First-principles data

rhombohedral Ta₂Co₃Au₂ (R3̄m) by r2SCAN + spin-orbit coupling -> magnetic anisotropy constant 4.42 MJ/m³, magnetic anisotropy energy 0.97 meV per magnetic atom, spin magnetisation 0.20 T
monoclinic C₄H₁₀N₁₂O₈ (C2/c) by PET-OMat-S+D3(BJ) (machine-learned potential) (remark: doubtful: it relaxed to a cell whose proportions differ from the given one's by over 8%) -> volume 10.0 Å³ per atom; vs measured: volume = 10.27 Å³/atom (296 K, diffraction)